Compound & Space group & System & Functional & Remark & Result & measured \\
\hline
barium hexafluoroarsenate & P1 & silicon substituting for arsenic (SiAs), site 1a at 0.9 0.67 0.74, in the growth that favours it most & r2SCAN+rVV10 with HSE06 band edges & further charges may be stable & energy of defect formation with the Fermi level at the gap centre 0.35 eV & - \\
AgCeKS$_{3}$ & Cmcm & - & r2SCAN+rVV10 & - & centroid of the occupied Ce 4f PDOS (E$_{VBM}$ = 0) -0.68 eV; n(S 3p) per atom summed over filled states 4.7; centroid of the occupied S 3p PDOS (E$_{VBM}$ = 0) -1.78 eV & - \\
RhNiBaP$_{2}$ & I-4m2 & - & r2SCAN meta-GGA & - & reflectance trough wavelength 500 nm; R$_{min}$ at the reflectivity dip 29 % & - \\
Al$_{2}$GaCa$_{5}$ & I4/mcm & - & r2SCAN meta-GGA & - & magnetic moment 0.02 μB/atom & - \\
TaCsI$_{3}$ & P6$_{3}$/mmc & - & DFT (PBEsol) & doubtful: the k-mesh, or the interpolation on it, may be too coarse & density of states N(E) averaged over approximately E$_{F}$ ± 0.2 eV 0.378 states/eV per atom & - \\
HfZrNi2 & Amm2 & - & r2SCAN meta-GGA & - & DOS at E$_{F}$ 0.50 per eV per atom & - \\
Cd3Zn4SSe6 & Cm & -0.75% uniaxial strain along [010] & HSE06 hybrid DFT & - & length of lattice vector a 13.75 Å; unit-cell edge length b 4.082 Å; lattice constant c 12.49 Å; theoretical density 5.261 g/cm3; nearest-neighbor distance averaged over all atoms 2.483 Å; shortest Se–neighbor distance in the first coordination shell 2.455 Å & - \\
Ba$_{2}$B$_{10}$O$_{17}$ & P-1 & - & vdW-DF2 & - & cell volume per atom 11.3 Å^3/atom & volume = 10.64 Å³/atom (296 K, diffraction) \\
V5Fe6Ni & Immm & - & r2SCAN meta-GGA & - & Ni local moment 0.63 Bohr magnetons & - \\
Ir$_{5}$VTi$_{6}$ & Cmmm & - & r2SCAN meta-GGA & - & mean atoms-in-molecules (AIM) basin volume for Ti 9.2 Å³; mean atoms-in-molecules (AIM) basin volume for V 13.1 Å³; mean atoms-in-molecules (AIM) basin volume for Ir 21.7 Å³ & - \\
RuScY$_{2}$ & Pnma & - & r2SCAN meta-GGA & - & bulk modulus 66 GPa & - \\
Mn$_{5}$S$_{8}$ & C2/m & - & r2SCAN meta-GGA & - & modulus of rigidity 27.4 GPa; tensile modulus 67.3 GPa; Poisson's ratio 0.23; theoretical density 3.70 g/cm3; bulk modulus B 36.5 GPa; universal anisotropy index A^U 1.3 & - \\